Simulation summary

SrCa8As6 (R-3), As vacancy
functional: DD-RSH-CAM
remark: further charges may be stable
transition level ε(+1/+2) measured from the VBM: 0.78 eV
transition level ε(+1/+2) measured down from the CBM: 1.55 eV

Bi10Cu11Sb2S23 (Pm)
functional: r2SCAN
density ρ: 6.01 g/cm3
signed distance to the hull of all other phases (positive above): 38 meV/atom
cohesive energy of the solid: 3.34 eV/atom
electronic density of states at the Fermi level N(EF): 0.10 per eV per atom

ordered Ba0.5Sr0.5Si (Pmc21)
functional: r2SCAN
lightness (L*): 66
CIELAB a* (+ red, − green): 11
CIE b*: -9
C* (CIELAB color): 14

Ti3SnO8 (P2), (001) surface, ending in O over O and 2 Ti, from the bulk band edges
functional: r2SCAN
surface IP: 7.36 eV

Pd (100)/1L Bi2Te3 contact
functional: r2SCAN+rVV10
remark: the sheet didn't stay whole
ideal work of separation (unrelaxed): 2.901 J/m²
vertical separation dz at the interface: 1.941 Å
contact work function: 5.151 eV
VL shift on addition of the two-dimensional layer: -0.432 eV

glassy Ge25Ga19Se46Te10
functional: r2SCAN
remark: a learned potential made the glass
DC dielectric constant: 15.890

LaZr5 (P-6m2)
functional: r2SCAN
ε1 at 633 nm: -9.8
Im(ε) at 633 nm: 27

Cd2GeP4 (Pnma), electrons in the conduction band
functional: r2SCAN + spin-orbit coupling
remark: The undoped crystal's own electrons and holes change the coefficient by 10 μV/K or more up to 10¹⁸ per cm³ at 900 K, and the second set's often at heavier doping and lower temperature too. Those values hang on the gap, and on giving electrons and holes the same relaxation time. r2SCAN usually makes a gap too narrow. HSE06 gives these bands a gap of 1.26 eV
peak τ-scaled power factor σS²/τ at 300 K: 12 ×10¹⁰ W/(m K² s)
peak τ-scaled power factor σS²/τ at 600 K: 26 ×10¹⁰ W/(m K² s)
peak τ-scaled power factor σS²/τ at 900 K: 38 ×10¹⁰ W/(m K² s)

intermetallic YScIn6 (P4/mmm)
functional: r2SCAN
critical temperature for superconductivity with Coulomb parameter μ* = 0.10: 1.6 K
critical temperature for superconductivity with Coulomb parameter μ* = 0.16: 0.47 K

lanthanum copper selenide (LaCuSe2) (P21/c)
functional: an optimally tuned hybrid (PBE-based, with a spin-orbit correction)
calculated lowest direct band gap minus fundamental band gap from the optimally tuned hybrid: 0.00 eV

kyanite (Al2SiO5) (P-1), +3% uniaxial strain along [010], other dimensions held
functional: HSE06
average nearest-neighbor distance: 1.721 Å
min. Al–1NN distance: 1.819 Å
maximum distance from Al to its first-shell neighbors: 2.031 Å

K2GeOS2 (C2/m)
functional: HSE06
calculated smallest valence-to-conduction band separation at the same k-point: 4.26 eV
calculated band gap with SOC: 4.13 eV

intermetallic Ti2ZnSn (C2/m)
functional: HSE06
V/N: 17.1 Å^3/atom

intermetallic Ti5Co4Ag (P4/mmm)
functional: r2SCAN
C_abs/V of a small sphere in water (400–700 nm): 9.6 μm²/μm³
C_abs/V of a small sphere in water (700–1350 nm): 6.5 μm²/μm³

ordered AgGa0.5Al0.5 (R3m)
functional: r2SCAN
product of resistivity and electron mean free path along the least favourable axis: 12.5 ×10⁻¹⁶ Ω m²

Ag2Al2TeS3(20-1) slab (C2)
functional: r2SCAN
surface energy: 0.44 J/m²

Heusler Co2TiSn (Fm-3m)
functional: PBE+D3
V/N: 13.6 Å^3/atom
experimental value: volume 14.02 Å³/atom (diffraction)

SrScPt2Cu (I-4m2)
functional: r2SCAN
unscreened Drude ħω_p: 3.35 eV
minimum unscreened plasma energy over polarizations: 3.26 eV
energy of the lowest-lying plasmon: 9.10 eV
LSPR quality factor −ε′/ε″ (λ = 633 nm): 0.05
total solar absorptance of an opaque surface: 49 %
VLT (10 nm film): 33 %

hafnium tin sulfide (HfSnS4) (P2/m), temp. 600 K
functional: r2SCAN+rVV10
phonon thermal conductivity: 2.4 W/m·K
phonon thermal conductivity of the isotopically pure crystal: 2.4 W/m·K
κL at 100 nm grain size: 1.7 W/m·K
phonon thermal diffusivity: 1.3 mm²/s
constant-volume volumetric heat capacity ρc_v: 1.76 MJ/(m³ K)
heat-capacity-weighted anharmonic linewidth (% of frequency): 7.5

Ca3Cr3(PO4)4 (P-1)
functional: r2SCAN+U shifted to the HSE06 gap
refractive index at 589 nm in a direction 57° from the b axis: 1.67
refractive index at 589 nm at 23° to the c axis: 1.68
refractive index n at 18° from [100] (λ = 589 nm): 1.68

Sc2MnRu3 (P63/mmc)
functional: r2SCAN
Fermi-level DOS projected onto Sc 3d orbitals (per eV per Sc atom): 0.54
Fermi-level DOS projected onto Mn 3d orbitals (per eV per Mn atom): 0.52
Fermi-level DOS projected onto Ru 4d orbitals (per eV per Ru atom): 1.13

La2Sc2Ge2O (I4/mmm)
functional: r2SCAN
remark: metallic, and in good metals electrons carry most of the heat
K/G: 1.48
longitudinal sound velocity vL: 5.20 km s⁻¹
vt: 3.10 km s⁻¹
Debye-averaged speed of sound: 3.43 km s⁻¹
Debye characteristic temperature: 365 K
κph,min: 0.81 W/m·K

yttrium scandium tungsten nitride (YScW2N6) (C2/c), temp. 600 K
functional: r2SCAN
frequency at which the normalised accumulated lattice thermal conductivity for 100 nm crystallites reaches 50%: 65 cm⁻¹
frequency at which the normalised accumulated lattice thermal conductivity for 100 nm crystallites reaches 90%: 239 cm⁻¹

Sr2CaO3 (P-3m1), Sr vacancy
functional: r2SCAN with HSE06 band edges
ZPL energy for electron capture by the -1 charge state: 3.57 eV
lattice relaxation energy for electron capture by the -1 charge state: 1.00 eV
⟨ħω⟩ (e⁻ capture, initial q = -1): 44 meV
lower bound to the Huang-Rhys S factor for electron capture at a centre in charge state -1: 22.9
classical activation energy for non-radiative electron capture by a centre of charge -1: 1.66 eV
free-to-bound emission peak (radiative electron capture, initial q = -1): 2.57 eV